Measured properties

formula & method & cell volume [Å³] \\
\hline
YCuPb (P63mc, Z = 2, X-ray powder diffraction) & experiment & 132 \\
K2SeBr6 (K2PtCl6 type (J1_1), Fm-3m, Z = 4) & experiment & 1118 \\
Gd3Al5O12 (garnet, Ia-3d, Z = 8) & experiment & 1780 \\
LiPd2Pb (Fm-3m, 16 atoms per cell) & experiment & 260.2 \\
Hf3Ir5B2 (P4/mbm, 20 atoms per cell, single crystal, single-crystal X-ray diffraction) & experiment & 283.8 \\
TbB12 (UB12 type, Fm-3m, Z = 4) & experiment & 422.7 \\
Co2NbAl (L2_1, Fm-3m, 16 atoms per cell) & experiment & 209.1 \\
MnSeO3 (Pnma, Z = 4, 295 K, powder XRD) & experiment & 246.5 \\
ErTlS2 (R-3m, hexagonal axes, Z = 3, diffraction) & experiment & 305.2 \\
Mg2Sn (fluorite type, Fm-3m, 12 atoms per cell) & experiment & 310.3 \\
Ni (α, hcp, P63/mmc, 2 atoms per cell, 298 K) & experiment & 22.04 \\
Fe3Al2(SiO4)3 (Ia-3d, 160 atoms per cell, 294.7 K, X-ray powder diffraction at 21.5 °C) & experiment & 1531 \\